Calculated properties

BaSi (space group Cmcm, no. 63) / DFT-PBEsol / elastic-constant Debye temperature TD 217.7 K
TiAg2Al (space group P4mm, no. 99) / DFT-PBEsol / elastic-constant Debye temperature TD 335.5 K
Sc2AlN3 (space group Immm, no. 71) / DFT-PBEsol / elastic-constant Debye temperature TD 924.7 K
AlBP2 (space group R3m) / DFT-PBEsol / elastic-constant Debye temperature TD 689.9 K
InAl7P5As3 (space group Cm, no. 8) / GFN1-xTB (tight binding) / elastic-constant Debye temperature TD 369.2 K
fergusonite YNbO4 (space group C2/c) / DFT-PBEsol / elastic-constant Debye temperature TD 505.8 K
InBP2 (space group R3m, no. 160) / DFT-PBE / elastic-constant Debye temperature TD 398.7 K
NiIr3 (space group P4/mmm, no. 123) / DFT (LDA) / elastic-constant Debye temperature TD 441.3 K
anti-NiAs-type NbN / DFT-r2SCAN / elastic-constant Debye temperature TD 756.4 K; vs experiment: NbN (hexagonal epsilon-NbN, P63/mmc): Debye temperature = 738 K (ceramic, 300 K, from elastic constants, ultrasonic interferometry)
CoRuAl2 (space group P4/mmm), 1 + 1 superlattice / DFT-r2SCAN / elastic-constant Debye temperature TD 599.2 K
MoTaW2 (space group P4mm, no. 99) / DFT-r2SCAN / elastic-constant Debye temperature TD 362.5 K
RbCuS2 (space group Cmcm, no. 63) / PET-OMAD-S (machine-learned potential) / elastic-constant Debye temperature TD 144.3 K
Ti (space group P6/mmm, no. 191) / AM05 / elastic-constant Debye temperature TD 478.5 K; vs experiment: Ti (P63/mmc): Debye temperature = 420 K (compiled low-temperature limit)
BaZn (space group R-3m, no. 166) / DFT-PBEsol / elastic-constant Debye temperature TD 185.2 K